First-principles data

Within PBEsol, intermetallic Hf3PdNi2 (P4/mmm, tetragonal) is found to have a bulk modulus B0 of 165 GPa. Within r2SCAN, Rb2MoO3(SeO3) (Pnma, orthorhombic) (at 300 K) is found to have a lattice thermal conductivity of 0.76 W m⁻¹ K⁻¹, a lattice thermal conductivity without isotope scattering of 0.78 W m⁻¹ K⁻¹, a lattice thermal conductivity at a grain size of 100 nm of 0.72 W m⁻¹ K⁻¹, a phonon thermal diffusivity Dph of 0.41 mm²/s and an isochoric heat capacity per unit volume of 1.87 MJ/(m³ K). Within PBEsol, a La_Y center in yttrium copper arsenide (Y2CuAs2) (P6_3/mmc, hexagonal) (1 in 12) is found to have a DOS near EF (about ±0.4 eV) of 0.316 states/eV per atom. intermetallic TaZnGa2 (I-4m2, tetragonal) was studied in r2SCAN, where its D(EF) equals 0.26 per eV per atom. Within r2SCAN, intermetallic Ca3Pd2In2 (Pbcm, orthorhombic) is found to have a principal component of the electric field gradient at the palladium site of 9.79 ×10²¹ V/m², a Pd-site field-gradient asymmetry parameter of 0.69, a Pd quadrupolar coupling magnitude of 156 MHz and a highest-frequency Pd NQR line of 43.5 MHz. intermetallic MgTaCoRu (F-43m, cubic) was studied in r2SCAN, where its average volume per atom equals 14.3 Å³/atom. Within r2SCAN+rVV10, Pnma Nb2C(100) on Pm-3m SmRh(100) is found to have a work of separation of 4.79 J/m^2, a shortest nearest-neighbor distance across the interface of 2.09 angstrom and a ΔΦ (film relative to the substrate) of -0.62 eV. lead tin vanadium oxide (PbSnV2O8) (C2/m, monoclinic) was studied in r2SCAN, where its energy above the ground-state hull equals 0.0 meV atom⁻¹, its cohesive energy per atom equals 5.38 eV/atom, its density ρ equals 5.08 g/cm^3 and its SOC-corrected formation energy equals -2.170 eV/atom. Within r2SCAN, palladium titanium sulfide (PdTi2S4) (C2/m, monoclinic) is found to have a reflectance (λ = 450 nm) of 31 %, a reflectance (λ = 550 nm) of 41 %, a reflectance (λ = 633 nm) of 42 % and a reflectance (λ = 650 nm) of 42 %. Within r2SCAN+rVV10 and r2SCAN, Se2S (C2, monoclinic) is found to have a conduction-band Fröhlich electron–phonon coupling constant of 0.150, an electron polaron binding energy of 3.1 meV, an effective mass of the electron polaron of 0.32 m_0 and an average LO phonon energy of 20 meV. intermetallic Ca2Al (Pnma, orthorhombic) was studied in r2SCAN, where its interband ε2 at 0.5 eV equals 47, its interband ε2 at 0.75 eV equals 41, its interband ε2 at 1 eV equals 27, its interband ε2 at 1.25 eV equals 29, its interband ε2 at 1.5 eV equals 23 and its interband ε2 at 2 eV equals 14. Within r2SCAN with HSE06 band edges, Ca vacancy in CaMgSe2 (R-3m) (in the growth that favours it most) is found to have a defect formation energy ΔHD,q (q = +2, EF = EV) of 0.95 eV, a defect formation energy ΔHD,q (q = 0, EF = EV) of 2.15 eV, a defect formation energy ΔHD,q (q = -1, EF = EV) of 2.32 eV and a defect formation energy ΔHD,q (q = -2, EF = EV) of 2.88 eV. Within r2SCAN, barium tantalum oxide (Ba2TaO4) (I4/mmm, tetragonal) is found to have a real part of the dielectric function at 633 nm of 0.93 and an optical dielectric constant (imaginary part, 633 nm) of 0.48. Within r2SCAN+rVV10, the Bi2O2Te(101)/LuTaO4(010) interface is found to have a work of separation of 0.31 J/m^2 and a shortest nearest-neighbor distance across the interface of 2.85 angstrom. NbWPt6 (P4/mmm) was studied in MACE-MPA-0 (machine-learned potential), where its lowest q = 0 optical phonon frequency ν_opt (minus sign if imaginary) equals 75.16 cm⁻¹. the TiH2(101)/TiSi2(010) [Fddd] interface, lattice match 2 was studied in r2SCAN+rVV10, where its work of separation equals 2.29 J/m^2, its shortest nearest-neighbor distance across the interface equals 1.93 angstrom and its ΔΦ (film relative to the substrate) equals -0.350 eV. Cu2HgSiSe3S (Cm) was studied in r2SCAN (remark: signs depend on the cell's orientation), where its piezoelectric matrix element d31 (strain-charge form) equals 1.5 pC/N, its piezoelectric matrix element d32 (strain-charge form) equals 1.1 pC/N, its piezoelectric matrix element d33 (strain-charge form) equals -1.0 pC/N and its piezoelectric matrix element d35 (strain-charge form) equals -0.6 pC/N. Within r2SCAN+U+rVV10, rubidium magnesium iron chloride (RbMgFe2Cl8) (C2/m, monoclinic) is found to have an average volume per atom of 26.9 Å³/atom. intermetallic SrRhIn2Al2 (Pmma, orthorhombic) was studied in r2SCAN, where its interband ε2 at 3 eV equals 14 and its interband ε2 at 5 eV equals 7.4. Within r2SCAN+rVV10 shifted to the HSE06 gap, RbSnPS4 (P2_1/m, monoclinic) is found to have a calculated absorption onset relative to the band gap of 0.07 eV, a threshold energy for direct absorption of 10 per micrometer of 3.28 eV, a direct absorption coefficient at 589 nm of 0.00 per μm and an ideal PCE at 0.5 μm absorber thickness (direct transitions only) of 12.1 %. Within r2SCAN+rVV10, Ca3Ni (Cmcm) is found to have a calculated bandgap of 0.00 eV. magnesium zinc oxide (MgZn2O3) (Cc, monoclinic) was studied in HSE06, where its calculated bandgap equals 3.26 eV. As measured, MgZn2O3 (alloy, P63mc) has a band gap of 3.99 eV (film, optical transmission). Within r2SCANh, LiCaAlF6 (P-31c) is found to have a C33 of 114 GPa, a C44 of 54.4 GPa and a C66 of 39.8 GPa. Within SevenNet-l3i5 (machine-learned potential), lanthanum cobalt platinum silicide (LaCoPtSi2) (P4/nmm, tetragonal) is found to have a C44 of 44.17 GPa, a Poisson's ratio (Hill) of 0.368, a vL (polycrystal) of 4.610 km s⁻¹, a transverse acoustic velocity vT in polycrystalline form of 2.104 km s⁻¹ and a θD from elastic constants of 273.3 K. Within r2SCAN+rVV10, potassium bismuth chloride (KBiCl4) (C2/c, monoclinic) is found to have an electron DOS mass mde of 12 m_0, an electron effective density of states (Nc) at room temperature of 1.1e+21 per cm³, a splitting between the lowest and second-lowest conduction bands of 0.00 eV, a hole mass of 3.8 m_0, a m*_DOS,h of 5.8 m_0 and an effective density of states in the valence band at room temperature of 3.5e+20 per cm³. AgAlTeS (Cc, monoclinic) was studied in r2SCAN and r2SCAN+rVV10, where its ε∞ equals 6.55, its ionic contribution to the dielectric constant equals 2.29, its index of refraction equals 2.56, its optical anisotropy Δn equals 0.093, its below-bandgap Fresnel reflectance equals 0.192 and its electronic polarizability αe equals 15.6 Å³ per formula unit. Within HSE06, rubidium uranium oxide (RbU2O6) (Imma, orthorhombic) is found to have a calculated bandgap of 2.87 eV. A Te_S^{0} center (site 1 of 4) in a sheet of Sb6S4Te5 (30-atom cell) was studied in HSE12, where its calculated max. energy gap near EF equals 1.289 eV and its calculated gap between the highest occupied and lowest unoccupied levels equals 1.289 eV. Within r2SCAN, BaGa3SbO5 (P1, triclinic) is found to have a calculated direct band gap of 0.46 eV. Within r2SCAN+rVV10 with HSE06 band edges, a Li_i center in lithium niobium chloride (LiNbCl6) (R-3, rhombohedral) (in the growth that favours it most) (remark: further charges may be stable; The perfect crystal gains by a distortion that a defect or a carrier set off in another calculation, so it is probably unstable at 0 K, and these numbers are for the undistorted form) is found to have a defect formation energy ΔHD,q (q = +1, EF = EV) of -2.49 eV and a defect formation energy ΔHD,q (q = 0, EF = EV) of -0.07 eV. Within r2SCAN, a (131)-oriented surface of vanadium boride (V5B6) (Cmmm, orthorhombic) (B termination above V2B2) is found to have an E_surf of 3.21 J/m^2. Mo2Se3S (P-6m2, hexagonal) (at 300 K) was studied in r2SCAN+rVV10, where its median mean free path of heat-carrying phonons equals 140 nm, its median velocity of the phonons responsible for heat conduction equals 3.1 km s⁻¹ and its median lifetime of the phonons responsible for heat conduction equals 36 ps.